1. MgGa2SnAs4 (space group I-42m), (102) surface: r²SCAN+rVV10 surface energy 0.79 J/m²
2. orthorhombic BaCaSn (space group Pnma), Sn 3d5/2 core electrons: HSE06 binding energy from the valence band top 480.93 eV
3. tetragonal AcOBr (actinium oxybromide) (space group P4/nmm): r²SCAN lattice thermal conductivity along a at 300 K by the Boltzmann equation in r2SCAN 6.66 W/(m K), lattice thermal conductivity along b at 300 K by the Boltzmann equation in r2SCAN 6.66 W/(m K), lattice thermal conductivity along c at 300 K by the Boltzmann equation in r2SCAN 1.54 W/(m K), free path beyond which half of the heat is carried at 300 K by the Boltzmann equation in r2SCAN 18.5 nm, mean lattice thermal conductivity with one isotope of each element at 300 K by the Boltzmann equation in r2SCAN 4.99 W/(m K), share of the heat-carrying phonons' scattering that is by four-phonon collisions in r2SCAN at 300 K 12.4 %
4. monoclinic Ca3ScNBiSb (space group C2/c): PBEsol volume 24.0 Å³ per atom
5. monoclinic In2Sc3AlN6 (space group Pm): LAK formation energy -1.17 eV per atom
6. La12Ni6O25 (space group C222): r²SCAN+U electrons per atom (filled shells, La 5d) 1.2, band centre from the Fermi level (filled shells, La 5d) -3.24 eV, electrons per atom (filled shells, La 4f) 0.2, band centre from the Fermi level (filled shells, La 4f) -2.36 eV, electrons per atom (filled shells, Ni 3d) 8.1, band centre from the Fermi level (filled shells, Ni 3d) -3.64 eV
7. chalcopyrite lithium gallium telluride (space group I-42d): HSE06+D3 theoretical least direct gap 2.84 eV, theoretical band gap with spin-orbit coupling 2.16 eV, density 4.94 g/cm³, energy above competing phases -11 meV/atom [experiment: band gap 2.41 eV, band gap 2.31 eV (chalcopyrite)]
8. Mg2In (space group P-1): r²SCAN theoretical band gap 0.00 eV [experiment: Mg2In (P-62m): band gap 0 eV (a metal, no gap)]